{"formula": "C₁₄H₁₀N₂", "sg": "P2₁/c", "case": "2 GPa", "xc": "PBEsol+D3", "volume per atom [A^3/atom]": 7.8, "expt.": "C14H10N2 (P21/c) at ambient pressure: volume 9.51 Å³/atom (296 K, diffraction)"}
{"formula": "NbRuTa", "sg": "Fmm2", "xc": "OFR2", "volume per atom [A^3/atom]": 16.3}
{"formula": "MoO₆Sr₂Ti", "sg": "P2₁/c", "xc": "r2SCAN+U", "volume per atom [A^3/atom]": 12.4}
{"formula": "Al₅Co₄Mo", "sg": "P4/mmm", "xc": "PBEsol", "volume per atom [A^3/atom]": 12.0}
{"formula": "Ag₂BiKS₃", "sg": "P1̄", "xc": "r2SCAN+rVV10", "volume per atom [A^3/atom]": 24.6}
{"formula": "CoCuPt", "sg": "Imm2", "xc": "LDA", "volume per atom [A^3/atom]": 12.1}
{"formula": "LiBa2AgP2", "sg": "P-6m2", "xc": "r2SCAN+rVV10", "volume per atom [A^3/atom]": 25.5}
{"formula": "AlCuW", "sg": "Imma", "xc": "PET-OMAD-S (machine-learned potential)", "volume per atom [A^3/atom]": 13.2}